Computed values

Experiment gives Ca2BiO2(AsO4) (Cmc21) a volume of 14.75 Å³/atom (diffraction). Ca2BiO2(AsO4) (space group Cmc2_1) was studied in r2SCAN meta-GGA, where its volume equals 14.7 Å³ per atom.

Within r2SCAN+rVV10 and r2SCAN, Ag3InTiSe4 (space group P-43m) is found to have an electron Frohlich coupling of 1.40, an electron polaron binding of 23 meV, an electron polaron mass of 1.6 m_e, a hole Frohlich coupling of 1.08, a hole polaron binding of 18 meV and a hole polaron mass of 0.86 m_e.

A (11-20)-oriented surface of SrCa2Mg2Ga2 (space group R-3m) (slab thickness = 9.7 Å) was studied in BEEF-vdW (remark: doubtful: it includes the strain energy of another functional's geometry), where its surface energy equals 0.70 J/m².

MgBe2N2 (space group P-3m1) was studied in DFT (PBEsol), where its bulk modulus equals 193 GPa.

Within r2SCAN meta-GGA, Sc2MnIr5B2 (space group P4/mbm) is found to have an electrons per atom (filled shells, Sc 3d) of 1.8, a band centre from the Fermi level (filled shells, Sc 3d) of -3.10 eV, an electrons per atom (filled shells, Mn 3d) of 5.5, a band centre from the Fermi level (filled shells, Mn 3d) of -2.87 eV, an electrons per atom (filled shells, Ir 5d) of 7.9 and a band centre from the Fermi level (filled shells, Ir 5d) of -3.61 eV.

Ti vacancy in Cs3LiTi7O16 (space group P1) (site 1a at 0.2 0.1 0.62, in the growth that favours it most) was studied in r2SCAN with HSE06 band edges, where its formation energy with Fermi level in mid gap equals 3.16 eV.

Within r2SCAN meta-GGA, BaRh2In2 (space group I4/mmm) is found to have an energy of formation of -0.49 eV per atom.

K2CoF4 (space group C2/m) was studied in r2SCAN+U, where its nearest neighbours (Co–F) equals 2.03 Å and its nearest neighbours (K–F) equals 2.61 Å.

Within DFT-LDA, a (11-20)-oriented surface of PtAuAg2 (space group P-6m2) (slab thickness = 4.2 Å) (remark: doubtful: it includes the strain energy of another functional's geometry) is found to have a surface energy of 1.96 J/m².

cobalt monotelluride (CoTe) (space group P6_3/mmc) was studied in r2SCAN meta-GGA, where its states at the Fermi level equals 0.31 per eV per atom.

Within r2SCAN+rVV10 shifted to the HSE06 gap, CsAu3Se2 (space group P-3m1) is found to have a computed onset above band gap of 0.21 eV, an onset of direct absorption at 10 per μm of 3.02 eV, a direct absorption at 589 nm of 0.00 per μm and an efficiency of an ideal solar cell 0.5 μm thick by direct absorption of 8.6 %.

Within r2SCAN meta-GGA, NiRh8 (space group I4/mmm) is found to have a shear modulus of 146 GPa, a Young's modulus of 372 GPa, a Poisson ratio of 0.27, a density of 12.1 g/cm³, a hydrostatic bulk modulus of 272 GPa and a universal anisotropy index of 0.29.

hexagonal rubidium hexafluorogermanate (space group P6_3mc) was studied in r2SCAN meta-GGA, where its energy of formation equals -3.00 eV per atom.

strontium yttrate (SrY2O4) (space group Pnma) was studied in r2SCAN meta-GGA, where its isochoric specific heat at 298 K equals 0.443 J/(g K).

amorphous Sn10Te70Se20 was studied in r2SCAN with HSE06's shift (remark: a learned potential made the glass), where its refractive index at 1550 nm equals 4.764.

Experimentally, AgCdAsS3 (C2/c) has a band gap of 2.2 eV (powder). Within r2SCAN meta-GGA, AgCdAsS3 (space group P4_322) is found to have a computed band gap of 1.42 eV.

The N_Se defect in bismuth diselenide (BiSe2) (space group C2/m) (Wyckoff position 4i (0.39, 0, 0.93)) was studied in r2SCAN+rVV10 with HSE06 band edges, where its transition level above valence band (+1/0) equals 0.13 eV, its transition level below conduction band (+1/0) equals 0.90 eV, its transition level above valence band (0/-1) equals 0.41 eV and its transition level below conduction band (0/-1) equals 0.62 eV.

TlVTeO6 (space group P312) was studied in r2SCAN meta-GGA, where its bulk modulus equals 59 GPa.

KNaCuP2O7 (space group P2_1/c) was studied in r2SCAN meta-GGA, where its energy above hull equals 0.0 meV/atom, its cohesive energy equals 4.90 eV/atom and its density equals 3.02 g/cm³.

Within r2SCAN meta-GGA, PrZnGa (space group P6_3/mmc) is found to have an energy of formation of -0.62 eV per atom.

The Mg_Ga defect in GaPSeS3 (space group P1) was studied in r2SCAN with HSE06 band edges (remark: further charges may be stable), where its emission width at 300 K (electron capture at charge 0) equals 0.39 eV.

Mn2Pd7Au3 (space group Fmmm) was studied in r2SCAN meta-GGA, where its states at Fermi level with spin-orbit coupling equals 0.54 per eV per atom.

Within HSE06 hybrid DFT, the (001) surface of LiLa2HO3 (space group Immm) (ending in O over La, from the bulk band edges) is found to have a surface electron affinity of 1.62 eV.

Within r2SCAN+rVV10 with HSE06 band edges, a RuAl(110) [Pm-3m] contact to SiB3(010) [Imma] (remark: this method failed a lab check: a barrier's change between two metals on one substrate) is found to have an electron barrier of 0.0418 eV and a hole barrier of 2.15 eV.

Within r2SCAN+rVV10, an Au(001) coating on GeO2(100) (rutile type) (remark: this method failed a lab check: a work of adhesion's change between two substrates) is found to have a work of separation of 0.53 J/m², a work of adhesion (at most twice the metal's surface energy) of 0.53 J/m² and a contact angle of 128 degrees.

Within r2SCAN+rVV10, MgBeSn2As4 (space group I-4) (for T = 600 K) is found to have a cubic forces at classical thermal displacements percent of harmonic of 25, a four phonon percent of heat carrying phonons scattering of 17 and a tunnelling percent of conductivity of 1.

Within r2SCAN+rVV10, amorphous silicon boron lithium oxide (Si0.54B0.4Li0.06O1.71) (remark: a learned potential made the glass) is found to have an electronic dielectric constant of 2.21 and a static dielectric constant of 4.02.

Al2CO (space group I-42d) was studied in r2SCAN meta-GGA, where its net moment equals 0.00 μB per atom.

ScRhCuAl (space group F-43m) was studied in r2SCAN meta-GGA, where its volume equals 14.9 Å³ per atom.

Y4Mg5Ni2 (space group P2/m) was studied in r2SCAN meta-GGA, where its colour CIELAB (L*) equals 79, its colour CIELAB (a*) equals 4, its colour CIELAB (b*) equals 3 and its colour CIELAB (C*) equals 5.

Within r2SCAN meta-GGA, MnIr6Ga5 (space group Immm) is found to have an elastic constant (C44) of 99.4 GPa, an elastic constant (C55) of 82.2 GPa and an elastic constant (C66) of 106 GPa.

Within r2SCAN+rVV10 with HSE06 band edges, the H_i defect in Sb4(P2Se6)3 (space group P2_1/c) (at the chemical potential limit most favorable to the defect) is found to have a formation energy with Fermi level at valence band top (charge +1) of 0.10 eV and a formation energy with Fermi level at valence band top (charge -1) of 2.63 eV.